Simulation summary

compound  space group  system  method  remark  result  lab value
RhY3Se2  Immm, orthorhombic  -  DFT (r2SCAN)  -  magnetic moment 0.00 μB per atom  -
Al2Ga6Sc  P2_1/c, monoclinic  -  DFT (r2SCAN)  -  hyperbolic window width 0.00 eV; average interband ε₂ between 800 and 2500 nm 90  -
CuCoHfSi2  I-4m2, tetragonal  -  DFT (PBEsol)  -  cell volume per atom 13.4 Å3/atom  -
SnZr6Te  Pm-3, cubic  -  DFT (r2SCAN)  -  average Bader volume per Zr atom 19.5 Å3; average Bader volume per Sn atom 29.7 Å3; average Bader volume per Te atom 30.3 Å3  -
GaCuSr2  R3m, rhombohedral  -  r2SCAN+rVV10  -  μ_0M_s 0.022 T; spin polarization at the Fermi level 39 %  -
half-Heusler BiPtY  -  -  DFT (r2SCAN)  -  shear modulus G 46 GPa; elastic modulus (E) 120 GPa  -
CdNi3O4  Pm-3n  -  DFT (r2SCAN)  -  mean density of states in a window of roughly ±0.4 eV centred on EF 0.321 states/eV per atom  -
Pb2ZrTiO6  R3m  -  hybrid DFT (HSE06)  -  electronic part of the relative permittivity (εel) 5.65; n 2.38; refractive index anisotropy (Δn) 0.078; reflectance in the transparent region below the gap 0.166; electronic polarizability volume 19.6 Å³ per formula unit  PbZr0.5Ti0.5O3 (alloy, P4mm): refractive index = 2.54 (film, ellipsometry at 633 nm); PbZr0.5Ti0.5O3 (perovskite, P4mm): electronic permittivity = 5.64 (film, spectroscopic ellipsometry)
Sr7Ir4O15  P21  -  r2SCAN shifted to the HSE06 gap  -  refractive index along the b axis at 589 nm 1.98; n at 589 nm along the indicatrix axis 45° from the crystallographic c axis 2.13; refractive index for 589 nm light polarised at an angle of 43° to the a-axis 2.91  -
Al4BaO7  Pmn2_1, orthorhombic  -  DFT (r2SCAN)  -  bulk modulus K 47 GPa  -
AgPt4La2As3  P-4m2, tetragonal  -  DFT (r2SCAN)  -  L* value 73; a* 0.00; b* -1; C*ab 1  -
C  -  Sn diffusing interstitially, diamond-cubic, doubly positive  RPA+ on r2SCAN's orbitals  r2SCAN's barrier changed by -0.55 eV from the smaller supercell to the larger, so it may not be converged in the cell's size; In r2SCAN a form with the displaced host atom further from the guest, or the host further rearranged, lies up to 0.5 eV below the lowest compact form; r2SCAN's own value at that k-point differs by 0.41 eV from that with the cell's usual sampling, so the defect's levels disperse or its state differs  migration energy Em for 3D transport 3.96 eV  -
Al2VO7B2  R32, rhombohedral  -  r2SCAN+U  -  effective mass of electrons in the (001) plane 0.57 m₀; effective electron mass in the c direction 0.50 m₀  -
TaSi2(10-11) on ZnGa2S4(100)  -  -  r2SCAN+rVV10  -  d_min (film–substrate) 2.27 Å; interface dipole barrier -1.09 eV  -
Cu3Sm2As3  Pnma, orthorhombic  -  DFT (r2SCAN)  -  minimum copper–arsenic bond distance d_min 2.44 Å; minimum samarium–arsenic bond distance d_min 2.89 Å  -
RuCa2H6  Fm-3m, cubic  -  G0W0+BSE  -  refractive index at 589 nm including excitonic effects 2.146  -